NaLi4F5 in R-3m; r2SCAN, harmonic; r2SCAN vibrational entropy at 298 K: 191 J/(mol K); r2SCAN wavenumber of the highest optical mode at Γ excluding the non-analytical term: 626 1/cm; largest imaginary phonon frequency (r2SCAN, given as negative, 0 if none): 0 1/cm; r2SCAN-calculated lowest optical vibrational frequency at Γ (minus sign for imaginary modes): 55 1/cm; first moment of the normalized r2SCAN phonon density of states: 306 1/cm; zero-point energy (r2SCAN): 56.9 meV per atom
orthorhombic VTiB₂ in Amm2, #38; r2SCAN, harmonic; r2SCAN vibrational entropy at 298 K: 49.6 J/(mol K); r2SCAN wavenumber of the highest optical mode at Γ excluding the non-analytical term: 784 1/cm; largest imaginary phonon frequency (r2SCAN, given as negative, 0 if none): 0 1/cm; r2SCAN-calculated lowest optical vibrational frequency at Γ (minus sign for imaginary modes): 304 1/cm; first moment of the normalized r2SCAN phonon density of states: 453 1/cm; zero-point energy (r2SCAN): 84.3 meV per atom
Sc2CoCuSn2 in P-4m2; r2SCAN, harmonic; r2SCAN vibrational entropy at 298 K: 198.6 J/(mol K); r2SCAN wavenumber of the highest optical mode at Γ excluding the non-analytical term: 238 1/cm; largest imaginary phonon frequency (r2SCAN, given as negative, 0 if none): 0 1/cm; r2SCAN-calculated lowest optical vibrational frequency at Γ (minus sign for imaginary modes): 112 1/cm; first moment of the normalized r2SCAN phonon density of states: 163 1/cm; zero-point energy (r2SCAN): 30.4 meV per atom
hexagonal Ta₃Lu₂N₄ in P6₃/mmc, #194; r2SCAN, harmonic; r2SCAN vibrational entropy at 298 K: 208.8 J/(mol K); r2SCAN wavenumber of the highest optical mode at Γ excluding the non-analytical term: 652 1/cm; largest imaginary phonon frequency (r2SCAN, given as negative, 0 if none): 0 1/cm; r2SCAN-calculated lowest optical vibrational frequency at Γ (minus sign for imaginary modes): 16 1/cm; first moment of the normalized r2SCAN phonon density of states: 312 1/cm; zero-point energy (r2SCAN): 58.0 meV per atom
vanadium aluminum carbide MAX phase (V2AlC) in P6₃/mmc, #194; r2SCAN, harmonic; r2SCAN vibrational entropy at 298 K: 66.4 J/(mol K); r2SCAN wavenumber of the highest optical mode at Γ excluding the non-analytical term: 700 1/cm; largest imaginary phonon frequency (r2SCAN, given as negative, 0 if none): 0 1/cm; r2SCAN-calculated lowest optical vibrational frequency at Γ (minus sign for imaginary modes): 112 1/cm; first moment of the normalized r2SCAN phonon density of states: 376 1/cm; zero-point energy (r2SCAN): 70.0 meV per atom
paramelaconite (Cu₄O₃); harmonic phonons (r2SCAN, with PBEsol+U's Born charges); r2SCAN vibrational entropy at 298 K: 172.2 J/(mol K); CV(298 K) from r2SCAN harmonic phonons: 139.3 J/(mol K); r2SCAN wavenumber of the highest optical mode at Γ excluding the non-analytical term: 668 1/cm; largest imaginary phonon frequency (r2SCAN, given as negative, 0 if none): 0 1/cm; r2SCAN-calculated lowest optical vibrational frequency at Γ (minus sign for imaginary modes): 58 1/cm; first moment of the normalized r2SCAN phonon density of states: 311 1/cm [measured: Cu4O3 (I41/amd): highest zone-centre phonon 651 cm⁻¹ (film, micro-Raman)]
Hf4N3 in R3m; r2SCAN, harmonic; r2SCAN vibrational entropy at 298 K: 170.8 J/(mol K); r2SCAN wavenumber of the highest optical mode at Γ excluding the non-analytical term: 561 1/cm; largest imaginary phonon frequency (r2SCAN, given as negative, 0 if none): 0 1/cm; r2SCAN-calculated lowest optical vibrational frequency at Γ (minus sign for imaginary modes): 60 1/cm; first moment of the normalized r2SCAN phonon density of states: 296 1/cm; zero-point energy (r2SCAN): 55.0 meV per atom
orthorhombic Sc₄LiGe₄ in Pnma, #62; r2SCAN, harmonic; r2SCAN vibrational entropy at 298 K: 267.3 J/(mol K); r2SCAN wavenumber of the highest optical mode at Γ excluding the non-analytical term: 432 1/cm; largest imaginary phonon frequency (r2SCAN, given as negative, 0 if none): 0 1/cm; r2SCAN-calculated lowest optical vibrational frequency at Γ (minus sign for imaginary modes): 74 1/cm; first moment of the normalized r2SCAN phonon density of states: 195 1/cm; zero-point energy (r2SCAN): 36.2 meV per atom
tetragonal AuNa₂ in I4/mcm, #140; r2SCAN, harmonic; r2SCAN vibrational entropy at 298 K: 128.7 J/(mol K); r2SCAN wavenumber of the highest optical mode at Γ excluding the non-analytical term: 179 1/cm; largest imaginary phonon frequency (r2SCAN, given as negative, 0 if none): 0 1/cm; r2SCAN-calculated lowest optical vibrational frequency at Γ (minus sign for imaginary modes): 69 1/cm; first moment of the normalized r2SCAN phonon density of states: 116 1/cm; zero-point energy (r2SCAN): 21.5 meV per atom
tetragonal Ni₄CaP₂ in P4₂/mnm, #136; r2SCAN, harmonic; r2SCAN vibrational entropy at 298 K: 180.6 J/(mol K); r2SCAN wavenumber of the highest optical mode at Γ excluding the non-analytical term: 381 1/cm; largest imaginary phonon frequency (r2SCAN, given as negative, 0 if none): 0 1/cm; r2SCAN-calculated lowest optical vibrational frequency at Γ (minus sign for imaginary modes): 123 1/cm; first moment of the normalized r2SCAN phonon density of states: 228 1/cm; zero-point energy (r2SCAN): 42.4 meV per atom
hexagonal Sn₃Ti₅ in P6₃/mcm, #193; r2SCAN, harmonic; r2SCAN vibrational entropy at 298 K: 251.2 J/(mol K); r2SCAN wavenumber of the highest optical mode at Γ excluding the non-analytical term: 322 1/cm; largest imaginary phonon frequency (r2SCAN, given as negative, 0 if none): 0 1/cm; r2SCAN-calculated lowest optical vibrational frequency at Γ (minus sign for imaginary modes): 78 1/cm; first moment of the normalized r2SCAN phonon density of states: 183 1/cm; zero-point energy (r2SCAN): 34.0 meV per atom
monoclinic Ni₃Ge₄ in C2/m, #12; r2SCAN, harmonic; r2SCAN vibrational entropy at 298 K: 223.3 J/(mol K); r2SCAN wavenumber of the highest optical mode at Γ excluding the non-analytical term: 299 1/cm; largest imaginary phonon frequency (r2SCAN, given as negative, 0 if none): 0 1/cm; r2SCAN-calculated lowest optical vibrational frequency at Γ (minus sign for imaginary modes): 105 1/cm; first moment of the normalized r2SCAN phonon density of states: 175 1/cm; zero-point energy (r2SCAN): 32.5 meV per atom